DFT results

| Compound | Space group | System | Functional | Result | expt. |
|---|---|---|---|---|---|
| Sr3CaTa2O9 | P-3m1, trigonal | - | DFT (PBEsol) | highest zone-centre vibration of the computed cell 863.9 cm⁻¹ | - |
| NbV4Fe5 | P4/mmm, tetragonal | - | r2SCAN meta-GGA | plasma frequency 4.17 eV; rms Fermi velocity 3.29 ×10⁵ m/s; resistivity times mean free path 10.2 ×10⁻¹⁶ Ω m²; lowest plasma frequency 2.89 eV; highest plasma frequency 4.68 eV; resistivity times mean free path along best axis 8.37 ×10⁻¹⁶ Ω m² | - |
| MgCd5S3Se3 | P3m1 | - | GW (G₀W₀@r2SCAN) | calculated band gap 2.05 eV | - |
| Na2Pb2(CO3)3 | Amm2, orthorhombic | - | r2SCAN meta-GGA | nearest neighbours (C–O) 1.28 Å; nearest neighbours (Na–O) 2.37 Å; nearest neighbours (Pb–O) 2.55 Å | - |
| (100) Y7Pt2Se2 surface | Imm2, orthorhombic | top layer Y7Pt2Se2, then Y7Pt2Se2 | r2SCAN meta-GGA | outer atoms move out from slab middle (Pt) -0.24 Å | - |
| Ag2Al2TeS3 | C2, monoclinic | Si replacing Al | DD-RSH-CAM | transition level above valence band (+1/-1) 2.59 eV; transition level below conduction band (+1/-1) 0.52 eV | - |
| YAlCO | P63mc, hexagonal | - | r2SCAN meta-GGA | bulk modulus 163 GPa | - |
| La2GeSi3 | Pmm2 | - | r2SCAN meta-GGA | electrons per atom (filled shells, Ge 4p) 2.7; band centre from the Fermi level (filled shells, Ge 4p) -3.54 eV; electrons per atom (filled shells, Si 3p) 2.7; band centre from the Fermi level (filled shells, Si 3p) -3.72 eV | - |
| 1T-TiSe2 | P-3m1 | - | r2SCAN+rVV10 | elastic constant (C11) 119 GPa; elastic constant (C12) 26.6 GPa; elastic constant (C13) 13.0 GPa; elastic constant (C33) 38.4 GPa; elastic constant (C44) 13.7 GPa; elastic constant (C14) -4.2 GPa | C11 120 GPa, C12 42 GPa (trigonal, single crystal, inelastic neutron scattering), C33 39 GPa, C44 14.3 GPa |
| LaMn6Sn4Ge2 | P6/mmm, hexagonal | - | r2SCAN meta-GGA | magnetic moment 1.69 μB/atom | - |
| Cs6HI3Cl2 | C2/m, monoclinic | - | r2SCAN+rVV10 | electrons per atom (filled shells, Cs 5p) 6.0; band centre from the valence band top (filled shells, Cs 5p) -7.99 eV; electrons per atom (filled shells, H 1s) 1.6; band centre from the valence band top (filled shells, H 1s) -0.03 eV; electrons per atom (filled shells, I 5p) 5.7; band centre from the valence band top (filled shells, I 5p) -1.44 eV | - |
| Hf3MnAl3Si2 | P-62m, hexagonal | - | r2SCAN meta-GGA | resistivity times mean free path along worst axis 45.6 ×10⁻¹⁶ Ω m² | - |
| B2 TaW | - | - | r2SCAN meta-GGA | superconducting temperature at other mu star (0.10) 1.2 K; superconducting temperature at other mu star (0.16) 0.26 K | - |
| BaAl2Se4 | Cccm | electrons | r2SCAN + SOC | Seebeck coefficient at 300 K (doping 1e+18 per cm³) -420 μV/K; Seebeck coefficient at 300 K (doping 1e+19 per cm³) -229 μV/K; Seebeck coefficient at 300 K (doping 1e+20 per cm³) -87 μV/K | - |
| half-Heusler TaRuSb | - | holes | HSE06 + SOC | Seebeck coefficient at 600 K (doping 1e+18 per cm³) 694 μV/K; Seebeck coefficient at 600 K (doping 1e+19 per cm³) 496 μV/K; Seebeck coefficient at 600 K (doping 1e+20 per cm³) 303 μV/K; Seebeck coefficient at 600 K (doping 1e+21 per cm³) 139 μV/K | - |
| K2PbThS4 | P2/m | - | r2SCAN+rVV10 | calculated least direct gap with spin-orbit coupling 2.38 eV | - |